Measured properties

| compound | volume of the conventional unit cell, lab-measured |
|---|---|
| AlP (F-43m, 8 atoms per cell) | 163 Å³, or 20.37 Å³ per atom |
| In2O3 (Ia-3, 80 atoms per cell, diffraction) | 1043 Å³, or 13.03 Å³ per atom |
| BaHF (PbCl2-type (cotunnite), partial H/F order, Pnma, 12 atoms per cell, 300 K, Pnma setting, powder neutron diffraction) | 223 Å³, or 18.58 Å³ per atom |
| NiSbS (P213, 12 atoms per cell, diffraction) | 209 Å³, or 17.41 Å³ per atom |
| PrMgRh (Pnma, Z = 4, diffraction) | 261 Å³, or 21.75 Å³ per atom |
| Sr2CrReO6 (rock-salt-ordered double perovskite, I4/m, Z = 2) | 237.8 Å³, or 11.89 Å³ per atom |
| ThSb (Fm-3m, 8 atoms per cell, diffraction) | 252.2 Å³, or 31.52 Å³ per atom |
| Ca(OH)2 (Cd(OH)2 type, P-3m1, 5 atoms per cell, 293 K, neutron diffraction) | 54.82 Å³, or 10.96 Å³ per atom |
| U3Ag2Ge2O16 (Pnma, Z = 4, 296 K, diffraction) | 1334 Å³, or 14.50 Å³ per atom |
| Er (hcp, P63/mmc, 2 atoms per cell, 301 K, X-ray diffraction) | 61.55 Å³, or 30.78 Å³ per atom |
| Ta2N (Mo2C type, pseudohexagonal, P-3m1, 3 atoms per cell) | 39.57 Å³, or 13.19 Å³ per atom |
| TbNi2Al3 (HoNi2.6Ga2.4 type, P6/mmm, 18 atoms per cell) | 274.3 Å³, or 15.24 Å³ per atom |